Simulation summary

formula, symmetry, case, theory, remark, result, experimental value
RbZrCl5, C2/m, -, r²SCAN+rVV10, -, mass density 3.03 g/cm³; formation energy with respect to competing phases 46 meV per atom; atomisation energy per atom 4.15 eV atom⁻¹, -
lithium fluoride, -, pressurized to 5 GPa, GW (G₀W₀@PBE), -, "calculated direct gap Eg,dir 14.21 eV", "LiF (NaCl structure, Fm-3m) at ambient pressure: band gap 13.6 eV"
rock-salt thorium monoarsenide, -, -, DFT (r2SCAN), -, ΔHf -1.60 eV atom⁻¹, -
rhombohedral ordered Mg0.5Zn0.5Se, R-3m, -, DFT (PBE), doubtful, harmonic mean of the directional hole effective masses 0.581 m_e, -
tetragonal CsBrF, I4/mmm, -, r²SCAN+rVV10, -, calculated EP at the smallest direct gap 0.03 eV, -
As4Te3S, C2/c, -, "r²SCAN, of the electrons alone, at long wavelengths", -, double refraction 0.397; index of refraction 3.256, -
monoclinic TlGeIBr2, Cm, -, hybrid DFT (HSE06), -, calculated lowest direct bandgap 1.08 eV; calculated SOC-corrected band gap 0.99 eV, -
B2 ruthenium aluminide, -, -, CHGNet 0.3.0 (machine-learned potential), -, cell volume per atom 13.5 Å³/atom, volume 13.39 Å³/atom (diffraction)
AlIn3N4, Pm-3m, -, MACE-MPA-0 (machine-learned potential), -, ΔHf 0.04 eV atom⁻¹, -
orthorhombic Ca2CoAsN, Cmcm, -, "a learned potential, on a structure that the potential relaxed and DFT didn't", -, "volume of the MLFF-optimized structure without DFT optimization 18.99 Å³/atom; E_f (MLIP energy and geometry, not DFT-relaxed) -0.737 eV atom⁻¹; ML-potential decomposition energy (negative if stable, structure relaxed by the potential and not by DFT) 167 meV per atom", -
2H graphite (carbon), -, "atomically thin sheet, 1-layer", r²SCAN+rVV10, -, energy of cleavage 0.37 J m⁻², -
ZnTe2O5, Pbcn, -, DFT (r2SCAN), -, calculated EP at the smallest direct gap 0.00 eV, -
KCu2Se2, I4/mmm, -, PET-OMAD-S (machine-learned potential), without LO-TO splitting, highest optical phonon frequency at Γ 199 cm^-1, -
NaH, Fm-3m, -, DFT (PBEsol), -, shear modulus (VRH average) 20.44 GPa; modulus of elasticity (Hill average) 47.81 GPa; elastic stiffness constant C11 47.80 GPa; elastic stiffness constant C12 12.30 GPa; elastic stiffness constant C44 22.45 GPa, -
monoclinic Li2PdO3, C2/m, -, DFT (r2SCAN), -, mass density 5.18 g/cm³; formation energy with respect to competing phases -83 meV per atom; atomisation energy per atom 4.06 eV atom⁻¹, -
ZrFeH3, Cmcm, transition: Néel, PBE force theorem, -, Curie–Weiss temperature from the magnetic force theorem -176 K, -
tetragonal Rb2AgF5, P4/mmm, -, DFT (r2SCAN), -, highest magnetic moment on any atom 0.77 μB; volume magnetization μ0M 0.00 T; E(lowest non-FM order) − E(FM) -67 meV per magnetic atom, -
zinc-blende cadmium selenide, -, -, AM05, doubtful: it includes the strain energy of another functional's geometry, energy difference ΔE with respect to the wurtzite phase -1.14 meV per atom, -
monoclinic Ti2GeO6, C2, -, DFT (r2SCAN), -, cell volume per atom 21.9 Å³/atom, -
rhombohedral Be2CrF7, R-3m, -, r²SCAN+U, -, highest magnetic moment on any atom 2.40 μB; volume magnetization μ0M 0.00 T; E(lowest non-FM order) − E(FM) -1 meV per magnetic atom, -
trigonal Ta2WCN2, P3m1, -, DFT (PBEsol), -, lowest optical phonon frequency at Γ (imaginary shown as negative) 130.5 cm^-1, -
hexagonal aluminum orthovanadate, P6422, -, DFT (PBE), -, cell volume per atom 17.4 Å³/atom, -
ordered Hf0.5Zr0.5O2, Pmmn, -, GW (G₀W₀@PBE), -, calculated bandgap 5.79 eV, -
cubic zirconium trialuminide, Pm-3m, at the lattice parameters of ZrIr3, DFT (r2SCAN), -, average DOS within approximately ±0.2 eV of the Fermi level 0.388 states/eV per atom; Fermi velocity averaged over the Fermi surface 7.859 10⁵ m/s; shear modulus (VRH average) 102.0 GPa; modulus of elasticity (Hill average) 252.4 GPa; elastic stiffness constant C11 271.9 GPa; elastic stiffness constant C12 104.3 GPa, "unstrained ZrAl3 (tetragonal, I4/mmm): Young's modulus 196 GPa"